| crystal | symmetry | case | functional | remark | result | experimental value |
|---|---|---|---|---|---|---|
| NaInSTe | Cc | - | HSE | doubtful: it includes the strain energy of another functional's geometry | formation enthalpy -0.85 eV atom⁻¹ | - |
| N<sub>3</sub>WY | C2/c, #15 | at 300 K | r²SCAN | - | lattice thermal conductivity 7.1 W/mK; lattice thermal conductivity without isotope scattering 7.1 W/mK; phonon thermal conductivity κ<sub>ph</sub> in grains of size 100 nm 4.5 W/mK; thermal diffusivity of the lattice 3.5 mm²/s; volumetric heat capacity at constant volume 2.01 MJ/(m³ K); anharmonic linewidth/frequency (heat-capacity-weighted, %) 1.7 | - |
| InTaZn<sub>2</sub> | P4/mmm, #123 | - | r²SCAN | - | shortest Ta–Zn bond length 2.85 Å; shortest Zn–In bond length 2.85 Å | - |
| ZnC<sub>2</sub>H<sub>6</sub> | P2<sub>1</sub>/c, #14 | - | r²SCAN+rVV10 | - | elastic constant C<sub>46</sub> -4.1 GPa | - |
| BiGaIn | P2<sub>1</sub>/m, #11 | - | r²SCAN+rVV10 | - | width of the hyperbolic region 0.00 eV; mean imaginary part of the interband dielectric function from 800 to 2500 nm 66 | - |
| Au<sub>3</sub>In<sub>2</sub>Sn<sub>2</sub> | C2/m, #12 | - | r²SCAN | - | Re(ε) at 633 nm -24; imaginary part of the dielectric constant at a wavelength of 633 nm 22 | - |
| Co<sub>3</sub>Si<sub>2</sub> | P-6m2, #187 | neutral Co vacancy (next to 5 Co and 6 Si), 30-atom cell, Co-rich | PET-OMat-S (machine-learned potential) | - | defect formation enthalpy ΔH<sub>f</sub> 1.31 eV | - |
| K2SiAs2 | Ibam | - | r²SCAN+rVV10 | - | m<sub>e</sub>* 0.83 m₀ | - |
| SrAuAl | P63/mmc | - | r²SCAN | - | plasma energy ħω_p 5.58 eV; RMS Fermi velocity 7.01 ×10⁵ m/s; ρ<sub>0</sub> × λ 12.0 ×10⁻¹⁶ Ω m²; minimum plasma frequency 4.88 eV; maximum Drude plasma frequency 5.91 eV; resistivity–mean free path product along the best axis 11.3 ×10⁻¹⁶ Ω m² | - |
| P<sub>2</sub>Se<sub>6</sub>TlY | P2<sub>1</sub>, #4 | - | r²SCAN+rVV10 | - | electron m* at 21° relative to the a axis 1.0 m₀; electron effective mass along [010] 1.6 m₀; electron m* at 12° relative to [101] 2.2 m₀ | - |
| B1 OSr | - | +0.5% uniaxial strain along [110] | SG4 | - | atomic volume 17.0 Å3/atom | unstrained OSr (Fm-3m): volume 14.99 Å³/atom (diffraction) |
| Cs<sub>3</sub>Pm<sub>2</sub>Te<sub>6</sub>Tm | C2/m, #12 | - | r²SCAN+rVV10 | 4f levels left out | energy above the ground-state hull 3 meV/atom; ρ 5.66 g/cc; spin-orbit-corrected formation energy per atom -1.651 eV atom⁻¹ | - |
| Mo<sub>2</sub>NiRu | Cmmm, #65 | - | BLYP | - | atomic volume 14.7 Å3/atom | - |
| PbFeO(BO3) | Pnma | - | r²SCAN+U | - | largest on-site spin moment (sphere-integrated) 3.95 μ_B; avg. spin splitting (VBM − 1 eV to VBM) 0.025 eV; splitting between spin-up and spin-down bands averaged over the bottom 1 eV of empty states 0.006 eV; energy of the lowest competing magnetic order relative to the lowest altermagnetic order 8.2 meV per magnetic atom | - |
| AgHf<sub>2</sub> | I4/mmm, #139 | - | r²SCAN | - | electron–phonon coupling constant λ 0.20; relative contribution of the three lowest phonon branches to λ 56 %; T<sub>c</sub> 0.00 K; anisotropic superconducting transition temperature 0.00 K; renormalized Sommerfeld coefficient γ<sub>0</sub>(1 + λ<sub>ep</sub>) 3.2 mJ/(K² mol of formula units); density of states at the Fermi level for both spins 0.37 per eV per atom | - |
| Cr<sub>4</sub>Si<sub>7</sub>Ti<sub>4</sub> | I4/mmm, #139 | - | r²SCAN | - | V<sub>zz</sub>(Cr) -2.54 ×10²¹ V/m²; Cr quadrupolar asymmetry parameter η<sub>Q</sub> 0.88; unsigned quadrupole coupling constant (QCC) of Cr 9.22 MHz; highest-frequency Cr NQR line 5.17 MHz | - |
| BaFO<sub>5</sub>SeV | Pbca, #61 | - | r²SCAN shifted to the HSE06 gap | - | long-wavelength index of refraction 1.89; electronic part of the relative permittivity (ε<sub>el</sub>) 3.59; refractive index n (λ = 589 nm) 1.94; birefringence Δn at long wavelengths 0.160; Δn at 589 nm 0.183; V-number 26 | - |
| Cu<sub>3</sub>Sn<sub>5</sub>Sr<sub>2</sub> | Ibam, #72 | Mössbauer signal from 119Sn nuclei | r²SCAN | - | average isomer shift relative to CaSnO<sub>3</sub> or SnO<sub>2</sub> 2.07 mm/s | - |
| C<sub>10</sub>H<sub>11</sub>BrO | P2<sub>1</sub>, #4 | - | r²SCAN+rVV10 | - | m*<sub>DOS</sub> (electrons) 6.7 m₀; effective density of states in the conduction band at 300 K 4.3e+20 cm^-3; gap to the next-higher conduction band 0.00 eV; effective mass of holes 4.7 m₀; m*<sub>DOS</sub>,h 6.7 m₀; valence-band effective DOS at 300 K 4.3e+20 cm^-3 | - |
| Ba<sub>3</sub>S<sub>4</sub>Sn | Pmm2, #25 | - | r²SCAN+rVV10 and r²SCAN | - | hole Fröhlich coupling constant 2.56; binding energy of the hole polaron 67 meV; polaron-renormalized hole effective mass 1.2 m₀; mean polar LO phonon energy 25 meV | - |
| CaMnO<sub>3</sub> (010) covered by NbP (001) | - | - | r²SCAN+rVV10 with HSE06 band edges | this method failed a lab check: a barrier's change between two metals on one substrate | barrier height Φ<sub>Bn</sub> -0.378 eV; barrier height Φ<sub>Bp</sub> 2.29 eV | - |
| Ba<sub>2</sub>Na<sub>2</sub>O<sub>2</sub>S<sub>4</sub>U | P-1, #2 | - | r²SCAN | - | energy above the ground-state hull 0.0 meV/atom; E<sub>coh</sub> 4.98 eV atom⁻¹; ρ 4.63 g/cc; spin-orbit-corrected formation energy per atom -2.344 eV atom⁻¹ | - |
| Sr2HfZrN4 | R-3m | temperature: 300 | derived from AMSET without the carriers' screening of phonons (r²SCAN's bands fitted to HSE06's, with spin-orbit coupling), and from the phonons' Boltzmann equation (r²SCAN) | - | peak n-type ZT at 300 K with the calculated lattice thermal conductivity 0.08 | - |
| GePbS<sub>3</sub> | P2<sub>1</sub>/c, #14 | - | a fit to the RPA's screening (on r²SCAN's bands) | - | reciprocal screening length 1.22 Å⁻¹ | - |